{"formula": "SrCaTe2", "sg": "P4/mmm", "xc": "r2SCAN+rVV10", "computed least direct gap [eV]": 1.98, "computed band gap with spin-orbit coupling [eV]": 1.71}
{"formula": "Ni-Cu compound NiCu", "sg": "Pm-3m", "xc": "WC", "density of states within about 0.2 eV of the Fermi level [states/eV per atom]": 1.716, "mean Fermi velocity [10⁵ m/s]": 1.812, "spin polarisation near the Fermi level [%]": -35.16, "largest spin moment on one atom [μB]": 0.140}
{"formula": "Fe-Pd compound Fe₃Pd₁₃", "sg": "Amm2", "xc": "r2SCAN", "shear modulus [GPa]": 60.7, "Young's modulus [GPa]": 164, "Poisson ratio": 0.35, "density [g/cm³]": 11.1, "hydrostatic bulk modulus [GPa]": 182, "universal anisotropy index": 1.1}
{"formula": "rhombohedral GaF₃", "case": "Ge substitutional on Ga", "xc": "r2SCAN with HSE06 band edges", "emission width at 300 K (hole capture at charge -1) [eV]": 0.88}
{"formula": "CoPtCu12", "sg": "R-3", "xc": "MACE-MPA-0 (machine-learned potential)", "remark": "not the ground state", "elastic constant C44 [GPa]": 44.08, "highest zone-centre vibration of the computed cell [cm⁻¹]": 234.7, "energy of mixing from PtCu6 and CoCu6 in the R-3 structure [meV/atom]": 3.242, "Poisson's ratio (Hill average)": 0.340, "longitudinal speed of sound in a polycrystal [km/s]": 4.610, "transverse speed of sound in a polycrystal [km/s]": 2.270}
{"formula": "Sr3Co2Ni4P6", "sg": "Immm", "xc": "r2SCAN", "electrons per atom (filled shells, Co 3d)": 7.9, "band centre from the Fermi level (filled shells, Co 3d) [eV]": -2.56, "electrons per atom (filled shells, Ni 3d)": 8.9, "band centre from the Fermi level (filled shells, Ni 3d) [eV]": -2.66, "electrons per atom (filled shells, P 3p)": 4.1, "band centre from the Fermi level (filled shells, P 3p) [eV]": -4.18}
{"formula": "lithium silver titanium sulfide Li₂Ag₂TiS₄", "sg": "I-42m", "case": "vanadium substitutional on Ti, site fraction 1/4", "xc": "PBEsol", "substitution energy [eV]": 2.00}
{"formula": "mercury cadmium sulfide HgCd₄S₅", "sg": "R3m", "xc": "r2SCAN+rVV10 shifted to the HSE06 gap", "computed onset above band gap [eV]": 0.03, "onset of direct absorption at 10 per μm [eV]": 2.99, "direct absorption at 589 nm [per μm]": 6.7, "efficiency of an ideal solar cell 0.5 μm thick by direct absorption [%]": 29.9}
{"formula": "calcium neptunium oxide Ca₂NpO₅", "sg": "Cmcm", "xc": "r2SCAN", "hole mass (along a) [m_e]": 12}
{"formula": "Zr-Ti-Ga compound ZrTi₄Ga₂", "sg": "Cmmm", "xc": "r2SCAN", "states at the Fermi level per eV per atom of its element (Zr 4d)": 0.72, "states at the Fermi level per eV per atom of its element (Ti 3d)": 0.75, "states at the Fermi level per eV per atom of its element (Ga 4s)": 0.008, "states at the Fermi level per eV per atom of its element (Ga 4p)": 0.16}
{"formula": "Ti-W-Cu compound Ti₂WCu", "sg": "P4/mmm", "xc": "r2SCAN", "states at Fermi level with spin-orbit coupling [per eV per atom]": 0.96, "cohesive energy with spin-orbit coupling [eV/atom]": 5.24}
{"formula": "hafnium zirconium oxide HfZrO₄", "sg": "P-1", "xc": "r2SCAN", "elastic constant (C45) [GPa]": -1.4, "elastic constant (C46) [GPa]": 10.3, "elastic constant (C56) [GPa]": 1.4}
{"formula": "CaBr₂·6H₂O", "sg": "P321", "xc": "r2SCAN+rVV10", "highest phonon frequency [cm-1]": 3654, "highest longitudinal phonon frequency at gamma [cm-1]": 3654, "mean phonon frequency [cm-1]": 1062, "Debye temperature of the mean phonon frequency [K]": 2037, "widest phonon gap [cm-1]": 1850, "zero point energy [meV/atom]": 197.5}
{"formula": "Sc-Ru-Cu compound Sc₅RuCu₄", "sg": "P4/mmm", "xc": "r2SCAN", "interband ε2 (3 eV)": 8.2, "interband ε2 (5 eV)": 8.4}
{"formula": "sodium indium titanium sulfide Na₂InTiS₄", "sg": "P2/m", "xc": "r2SCAN", "mean Bader basin volume (Na) [Å³]": 9.1, "mean Bader basin volume (In) [Å³]": 14.9, "mean Bader basin volume (Ti) [Å³]": 10.1, "mean Bader basin volume (S) [Å³]": 29.2}
{"formula": "CdRhNpO6", "sg": "P-31c", "xc": "r2SCAN", "electron mass (in the ab plane) [m_e]": 6.6, "electron mass (along c) [m_e]": 20}
{"formula": "cadmium zinc selenide CdZn₄Se₅", "sg": "I-4m2", "case": "free holes", "xc": "HSE06+SOC", "highest power factor over relaxation time (300 K) [×10¹⁰ W/(m K² s)]": 6.1, "highest power factor over relaxation time (600 K) [×10¹⁰ W/(m K² s)]": 14, "highest power factor over relaxation time (900 K) [×10¹⁰ W/(m K² s)]": 27}
{"formula": "LiGaO2", "sg": "I-42d", "measured": "LiGaO2 (Pna21): static permittivity 8.5 (for longitudinal-wave transducer element)", "xc": "PBEsol", "static dielectric constant": 7.0}
{"formula": "magnesium scandium hafnium oxide MgSc₂HfO₆", "sg": "R3", "xc": "r2SCAN", "remark": "signs depend on the cell's orientation", "electrons' part of the Pockels coefficient (r33) [pm/V]": 0.78, "electrons' part of the Pockels coefficient (r11) [pm/V]": -0.36, "electrons' part of the Pockels coefficient (r22) [pm/V]": -0.32, "electrons' part of the Pockels coefficient (r13) [pm/V]": -0.30, "electrons' part of the Pockels coefficient (r51) [pm/V]": -0.32, "electrons' part of the Pockels coefficient (r41) [pm/V]": 0.00}
{"formula": "AgSnGeTe3", "sg": "P21/m", "xc": "r2SCAN+rVV10", "field gradient Vzz (Ag) [×10²¹ V/m²]": -3.94, "field gradient's asymmetry (Ag)": 0.40, "field gradient Vzz (Sn) [×10²¹ V/m²]": 5.73, "field gradient's asymmetry (Sn)": 0.42, "field gradient Vzz (Ge) [×10²¹ V/m²]": 0.94, "field gradient's asymmetry (Ge)": 0.87}
{"formula": "rubidium uranium tin sulfide Rb₂U₃SnS₈", "sg": "R3m", "xc": "r2SCAN+rVV10", "electrons per atom (filled shells, Rb 4p)": 6.0, "band centre from the valence band top (filled shells, Rb 4p) [eV]": -11.26, "electrons per atom (filled shells, U 6d)": 2.3, "electrons per atom (filled shells, U 5f)": 2.9, "band centre from the valence band top (filled shells, U 5f) [eV]": -0.97, "electrons per atom (filled shells, Sn 5s)": 1.8}
{"formula": "rock-salt RbF", "sg": "Fm-3m", "case": "+1% uniaxial strain along [001]", "measured": "unstrained RbF (NaCl structure, Fm-3m): density 3.8665 g/cm³", "xc": "PBEsol", "density [g/cm³]": 3.906, "mean distance to the nearest neighbour [Å]": 2.800, "shortest distance from Rb to its first shell of neighbours [Å]": 2.800, "longest distance from Rb to its first shell of neighbours [Å]": 2.833, "mean transverse strain [%]": -0.173}
{"formula": "Sr-Ca-Zn compound Sr₃Ca₃Zn₂", "sg": "Pmma", "case": "superlattice with a 2 + 2 repeat", "xc": "SevenNet-l3i5 (machine-learned potential)", "volume [Å³ per atom]": 38.8}
{"formula": "Nb2NiTe6", "sg": "C2/m", "xc": "r2SCAN+rVV10", "reflectance (450 nm) [%]": 39, "reflectance (550 nm) [%]": 39, "reflectance (633 nm) [%]": 43, "reflectance (650 nm) [%]": 44}
{"formula": "tetragonal SiS2", "sg": "I-42d", "case": "+0.8% biaxial strain in the (110) plane", "measured": "unstrained SiS2 (I-42d): volume 21.34 Å³/atom (diffraction)", "xc": "SOGGA11", "volume [Å³ per atom]": 26.8}
{"formula": "copper titanium sulfide CuTi₂S₄", "sg": "R-3m", "xc": "r2SCAN", "magnetisation [T]": 0.090, "spin polarisation at Fermi level [%]": 86}
{"formula": "zircon-type ScVO₄", "sg": "I4₁/amd", "case": "-3.6% strain applied along the [001] axis", "xc": "vdW-DF3-opt2", "energy relative to the unstrained cell [meV/atom]": 12.98, "uniaxial stress, positive in tension [GPa]": -10.11}
{"formula": "SiC", "sg": "I2₁2₁2₁", "case": "pressurized to 10 GPa", "xc": "PBEsol", "lowest optical phonon at the zone centre (negative if imaginary) [cm⁻¹]": 211.9}
{"formula": "rubidium barium osmium oxide Rb₂BaOsO₆", "sg": "R-3", "xc": "r2SCAN", "hole mass (in the ab plane) [m_e]": 5.1, "hole mass (along c) [m_e]": 4.9}
{"formula": "Sr-Ca-Pb compound SrCaPb", "sg": "Pnma", "case": "atoms: as cut, against: Si", "xc": "G₀W₀@r2SCAN", "computed band gap by G0W0 [eV]": 0.72}
{"formula": "SnGeSi", "sg": "P3m1", "case": "-2% biaxial strain in the (0001) plane", "xc": "PBEsol", "lowest optical phonon at the zone centre (negative if imaginary) [cm⁻¹]": 42.37}
{"formula": "NiAs-type AlP", "sg": "P63/mmc", "xc": "r2SCAN", "wavelength (dip in reflectance) [nm]": 400, "reflectance (dip in reflectance) [%]": 42}